Computed values

As1 Cu1 Se1 (No. 164) by r2SCAN meta-GGA → maximum ρλ over the transport axes 30.7 ×10⁻¹⁶ Ω m²
Li3 O4 U1 (No. 139), under uniaxial strain of +2% in the [100] direction by PET-OMat-S (machine-learned potential) (remark: without LO-TO splitting) → highest phonon wavenumber at q = 0 (without LO–TO splitting) 598 cm-1
Cu2BeSnSe4 (I-4), electrons by r2SCAN with spin–orbit coupling (remark: The undoped crystal's own electrons and holes change the coefficient by 10 μV/K or more up to 10¹⁸ per cm³ at 600 K and up to 10¹⁹ at 900 K, and the second set's often at heavier doping and lower temperature too. Those values hang on the gap, and on giving electrons and holes the same relaxation time. r2SCAN usually makes a gap too narrow. HSE06 gives these bands a gap of 1.12 eV) → S (300 K, doping 1e+18 cm⁻³) -251 μV/K, S (300 K, doping 1e+19 cm⁻³) -145 μV/K, S (300 K, doping 1e+20 cm⁻³) -72 μV/K, S (300 K, doping 1e+21 cm⁻³) -22 μV/K
tin (Sn) (No. 191) by DFT (PBEsol) → average volume per atom 26.6 Å³/atom [experiment: Sn (I41/amd): volume 27.05 Å³/atom (diffraction)]
Re3TcGa2Al2Si4 (P4mm), (001) surface by r2SCAN meta-GGA (remark: may be polar) → surface energy per unit area 1.91 J/m2
IrSbTe (P213) by r2SCAN meta-GGA (remark: signs depend on the cell's orientation) → r41 0.43 pm/V
KCdPuBr6 (P-31c) by r2SCAN+rVV10 → magnitude of ms(Pu) with SOC 4.64 μB, total ms (with SOC) 4.86 μB per formula unit
Na3PaF7 (Cm) by r2SCAN shifted to the HSE06 gap → refractive index n (λ → ∞) 1.43, ε_inf 2.04, 589 nm refractive index 1.44, birefringence Δn at long wavelengths 0.010, birefringence at 589 nm 0.010, Abbe number Vd 49
copper sulfate (CuSO₄) (No. 62) by r2SCAN and HSE06 → static dielectric constant ε0 7.2 [experiment: static permittivity 10.3 (293 K, anhydrous)]
In2 K2 O6 Sn1 (No. 12) by r2SCAN meta-GGA → magnitude of the In quadrupole coupling constant 143 MHz, max. NQR freq. (In) 23.9 MHz, EFG Vzz (Sn) 6.51 ×10²¹ V/m², asymmetry parameter of the electric field gradient at Sn 0.17
Mo1 S2 Te2 Ti1 (No. 187) by r2SCAN+rVV10 (remark: without LO-TO splitting) → highest phonon wavenumber at q = 0 (without LO–TO splitting) 366 cm-1
Ba3AuSi2 (P21/c) by r2SCAN meta-GGA → total ms (with SOC) 0.60 μB per formula unit
Co1 Ir3 Ru3 (No. 8), 120° spin spiral by r2SCAN meta-GGA → N(E) within ~0.4 eV of EF 1.034 states/eV per atom, largest local spin magnetic moment μ_spin 1.698 μB
Cu1 Ge1 Nb2 (No. 123) by MACE-MPA-0 (machine-learned potential) (remark: without LO-TO splitting) → highest phonon wavenumber at q = 0 (without LO–TO splitting) 228 cm-1
Ba2 Mn1 O6 Ti1 (No. 166), absolute temperature 300 K by r2SCAN+U → lattice thermal conductivity 5.4 W/m·K, lattice thermal conductivity κ_pure of isotopically pure material 5.4 W/m·K, phonon thermal conductivity for a grain size of 100 nm 3.7 W/m·K, lattice thermal diffusivity 2.1 mm²/s, ρc_v 2.53 MJ/(m³ K), heat-capacity-weighted anharmonic linewidth-to-frequency ratio in percent 2.0
I5 Po1 Ra4 (No. 71) by r2SCAN+rVV10 → EFG Vzz (Po) 17.2 ×10²¹ V/m², asymmetry parameter of the electric field gradient at Po 0.75
Bi2 O6 Pb1 Zr1 (No. 146) by HSE06 hybrid DFT → ΔEf -1.73 eV per atom
S1 Sb2 Sn2 Te4 (No. 164) by r2SCAN+rVV10 → B0 36 GPa
Be2 Ni2 Ru1 Th1 (No. 65), (010) face, nonmagnetic calculation by r2SCAN meta-GGA → surface energy per unit area 2.19 J/m2
BaC4O4 (I4/mcm) by r2SCAN meta-GGA → avg. Bader vol. (Ba) 24.5 Å3, avg. Bader vol. (C) 7.4 Å3, avg. Bader vol. (O) 17.1 Å3
potassium dihydrogen phosphate (KH₂PO₄) (No. 13) by r2SCAN meta-GGA → energy separation ΔE to the next valence band 0.00 eV
As1 Cs1 Hg1 Se3 (No. 14) by r2SCAN+rVV10 → stiffness matrix element C11 42.5 GPa, stiffness matrix element C12 9.3 GPa, stiffness matrix element C13 7.2 GPa, stiffness matrix element C22 25.9 GPa, stiffness matrix element C23 7.0 GPa, stiffness matrix element C33 35.1 GPa
N4 Sb3 Th4 (No. 38) by r2SCAN meta-GGA → electronic DOS at the Fermi energy 0.13 per eV per atom
Ni5 Rh1 Zn6 (No. 65) by r2SCAN meta-GGA → average Bader charge of Ni -0.21 e, average Bader charge of Rh -0.63 e, average Bader charge of Zn 0.28 e
Al1 Au2 Ta1 (No. 194) by HSE06 hybrid DFT → N(E) within ~0.2 eV of EF 0.287 states/eV per atom
CH₃Cl (No. 36), under 1.5 GPa by r2SCAN+D3(BJ) (remark: without LO-TO splitting) → highest phonon wavenumber at q = 0 (without LO–TO splitting) 3201 cm-1
Nb1 O4 Rb1 Tl2 (No. 31) by r2SCAN+rVV10 → EFG Vzz (Nb) -5.53 ×10²¹ V/m², asymmetry parameter of the electric field gradient at Nb 0.16, magnitude of the Nb quadrupole coupling constant 42.8 MHz, max. NQR freq. (Nb) 7.11 MHz
Ni2CoTe2 (Ibam) by r2SCAN meta-GGA → spectral width of the hyperbolic regime 0.00 eV, mean ε2 over 800–2500 nm (interband only, no Drude term) 40
Ti3C (R-3c) by DFT (PBEsol) (remark: without LO-TO splitting) → highest phonon wavenumber at q = 0 (without LO–TO splitting) 632 cm-1
SrCa3Ru2O8 (Iba2) by HSE06 hybrid DFT → calculated electronic band gap 0.00 eV
Br2 Cl4 Rb2 V1 (No. 139) by r2SCAN+U+rVV10 → Curie temperature TC 2.9 K, magnetic transition temperature (MFA) 3.8 K, Curie–Weiss temperature 3.8 K, magnon energy bandwidth 4.2 meV, spin-wave stiffness constant D 15 meV Å², Aex 0.02 pJ/m
S3 Sc1 Y1 (No. 62) by r2SCAN meta-GGA → formation energy relative to the convex hull 11 meV/atom, cohesive energy Ec 5.70 eV per atom, theoretical density 3.59 g/cm³ [experiment: S3 Sc1 Y1 (orthorhombic, Pna21): density 3.63 g/cm³ (single crystal, X-ray density)]